Researchers measured Mn7C3 (Pnma, Z = 4, diffraction) and found that its unit cell volume is 378.9 Å³.
When YbSi3 (I4/mmm, Z = 8, 293 K, Guinier powder X-ray diffraction) is measured, the unit cell volume is 547.3 Å³.
Researchers measured H2C3N3Cl3 (P21/c, 44 atoms per cell, 173 K, diffraction) and found that its unit cell volume is 673.9 Å³.
When YGa (Cmcm, Z = 4, diffraction) is measured, the unit cell volume is 190.3 Å³.
When ReBe22 (ReBe22 type, Fd-3m, 184 atoms per cell) is measured, the unit cell volume is 1537 Å³.
When Eu(CoAs)2 (I4/mmm, Z = 2, 295 K, laboratory powder XRD) is measured, the unit cell volume is 174.1 Å³.
When Ta2CS2 (R-3m, hexagonal axes, Z = 3, powder) is measured, the unit cell volume is 238.1 Å³.
When KH9O5 (P21/c, 60 atoms per cell, diffraction) is measured, the unit cell volume is 560.1 Å³.
When HgSb4S8 (C2/c, Z = 8, diffraction) is measured, the unit cell volume is 2502 Å³.
Researchers measured K2TeH6SeO10 (C2/c, Z = 4, 293 K, diffraction) and found that its unit cell volume is 990.8 Å³.
Researchers measured C3H4O3 (P21, Z = 4, 150 K, diffraction) and found that its unit cell volume is 328.6 Å³.
When MoTe2 (orthorhombic Td (gamma, 1T'), Pmn21, 12 atoms per cell, single crystal, 100 K, single-crystal X-ray diffraction) is measured, the unit cell volume is 302.1 Å³.
When Na2Ho2B2TeO10 (P21/c, 34 atoms per cell, 293 K, diffraction) is measured, the unit cell volume is 409 Å³.
Researchers measured HgAs2O6 (P-31m, Z = 1, 293 K, diffraction) and found that its unit cell volume is 101.6 Å³.
When NdOBiS2 (tetragonal P4/nmm, P4/nmm, 10 atoms per cell) is measured, the unit cell volume is 215 Å³.
When C4H4OS (P-1, 20 atoms per cell, 293 K, diffraction) is measured, the unit cell volume is 218 Å³.